Computed values

CuGeO3 (space group Cc) by rev-vdW-DF2 => volume 11 Å³ per atom [expt.: CuGeO3 (Pmma): volume 11.98 Å³/atom (diffraction)]